When Rb3IrF6 in C2/m is calculated with r²SCAN, the binding energy per atom relative to free atoms (SOC included) is 3.90 eV atom⁻¹.
We ran r²SCAN on Tc₂P₃ in #12 and found that its Tc-4d N(EF) per eV per Tc atom is 0.50 and its P-3p N(EF) per eV per P atom is 0.091.
When La₂YCuTe₅ in #36 is calculated with HSE, the computed minimum vertical gap between the valence and conduction bands is 0.69 eV, the computed Eg (with SOC) is 0.53 eV and the computed SOC-corrected minimum direct gap is 0.53 eV.
We ran r²SCAN on Sc₃Zr₃FeSb₂ in #189 and found that its resistivity–mean free path product along the worst axis is 44.8 ×10⁻¹⁶ Ω m² and its current spin polarization is 38 %.
We ran r2SCAN+U on a (110) slab of dicalcium manganate (Ca₂MnO₄) in #139 (terminated by a half-occupied layer of O over Ca₂MnO₂, from the bulk band edges) and found that its surface ionization potential (IP) is 6.29 eV.
We ran r2SCAN+rVV10 on PbAtI in #8 and found that its mass per unit volume is 6.925 g/cc, its average nearest-neighbor distance ⟨dNN⟩ is 3.262 Å, its lattice parameter a is 29.79 Å, its b is 4.584 Å, its lattice parameter c is 7.930 Å and its cell angle beta (conventional cell) is 105.4 degrees.
When Ca₂Pd₂Ge in #43 is calculated with r2SCAN+DMFT at 600 K with a fixed double counting, paramagnetic, the DMFT bandgap Eg in the PM phase is 0.0 eV, the highest DMFT-calculated instantaneous local moment along the quantization axis is 0.49 μB and the max. long-lived local moment mz (DMFT, PM phase) is 0.00 μB.
When Sc₁₆GaGe₇Se₃₂ in #215 is calculated with GGA-PBEsol, the mass per unit volume is 4.57 g/cc, the energy relative to competing phases is 78 meV atom⁻¹ and the total DOS at the Fermi energy is 0.12 per eV per atom.
When In₄Sb₃Se in #121 is calculated with r2SCAN+rVV10, the computed Eg (with SOC) is 0.00 eV.
We ran LDA on NaLi₃Te₂ in #115 and found that its formation enthalpy is -0.99 eV atom⁻¹.
When AgGa₂As in #140 is calculated with r2SCAN+rVV10, the mass per unit volume is 7.33 g/cc, the energy relative to competing phases is 423 meV atom⁻¹, the cohesive energy of the solid is 2.88 eV atom⁻¹ and the total DOS at the Fermi energy is 0.32 per eV per atom.
We ran r2SCAN shifted to the HSE06 gap on Cs₃NaRe₆(CN)₆Se₈ in #31 and found that its E_onset (direct absorption, α = 1/μm) is 2.95 eV, its computed offset of the absorption onset above the band gap is 0.15 eV, its E_onset (direct absorption, α = 10/μm) is 3.46 eV, its direct contribution to the absorption coefficient at 589 nm is 0.00 per μm and its ideal solar cell efficiency for a 0.5 μm thick absorber with direct absorption only is 3.5 %.
We ran LDA on a free-standing 2D crystal of Sn₂ZnO₃ in #59 (number of layers: 2) and found that its cleavage energy is 0.27 J m⁻².
When monolayer SnSe₂ stacked on monolayer PtSeS is calculated with r2SCAN+rVV10, the Eb is 14.0 meV Å⁻², the vertical distance between the layers is 3.36 Å and the interface dipole energy is -0.133 eV.
When S-site As (next to 4 Zn) in MgZn₂S₃ in #157 (on 1 of 18 sublattice sites) is calculated with LDA (remark: doubtful: it includes the strain energy of another functional's geometry), the substitutional energy is 2.98 eV.
We ran r2SCAN+U on YbU(PO₄)₂ in #5 and found that its plasma frequency ωp is 0.09 eV, its vF,rms is 0.05 ×10⁵ m/s, its ρ0 × λ is 366 ×10⁻¹⁶ Ω m², its smallest intraband plasma frequency is 0.06 eV, its ħω_p (max) is 0.11 eV and its best-axis ρλ is 216 ×10⁻¹⁶ Ω m².
When a disordered solid solution of LaY₀.₂₅V₀.₇₅O₃ in #62 is calculated with HSE, the computed bandgap energy is 2.56 eV.
We ran r²SCAN on glassy Ti₂₈W₂₈Co₂₇N₁₇ (at.%) (remark: a learned potential made the glass) and found that its harmonic vibrational heat capacity per unit mass at 100 K is 0.150 J g⁻¹ K⁻¹, its harmonic vibrational heat capacity per unit mass at 150 K is 0.200 J g⁻¹ K⁻¹, its harmonic vibrational heat capacity per unit mass at 200 K is 0.230 J g⁻¹ K⁻¹, its harmonic vibrational heat capacity per unit mass at 250 K is 0.249 J g⁻¹ K⁻¹, its harmonic vibrational heat capacity per unit mass at 300 K is 0.262 J g⁻¹ K⁻¹ and its harmonic vibrational heat capacity per unit mass at 400 K is 0.276 J g⁻¹ K⁻¹.
When WCoNi2Si5 in P3m1 is calculated with EV93, the DOS near EF (about ±0.2 eV) is 0.274 states/eV per atom.
When CrMoSe₂S₂ in #187 (600 K) is calculated with r2SCAN+rVV10, the upper cut-off frequency enclosing 50% of the integrated spectral thermal conductivity κ(ω) for 100 nm grains is 100 cm⁻¹ and the upper cut-off frequency enclosing 90% of the integrated spectral thermal conductivity κ(ω) for 100 nm grains is 167 cm⁻¹.
We ran PBEsol+DMFT at 600 K with a fixed double counting on Fe₅Si in #164 and found that its magnetic-ion PDOS normalized to the total DOS at the poorer DMFT gap edge (0 when the gap is absent or determined by a wide band) is 0.00 % and its site-averaged persistent magnetic moment μ_Fe in DMFT is 1.51 μB.
When CaMg₆Zn₃ in #186 is calculated with r2SCAN, from the optical spectrum, the ωp,intra is 4.19 eV.
When a (112) slab of Ni₅Pt₇ in #123 is calculated with r²SCAN, the E_surf is 1.90 J m⁻².
We ran SevenNet-l3i5+D3(BJ) (machine-learned potential) on C₃H₅N₃O₈ in #36 and found that its mean atomic volume is 10.2 Å³ per atom. Experimentally, C3H5N3O8 (Cmc21) has a volume of 10.48 Å³/atom (293 K, diffraction).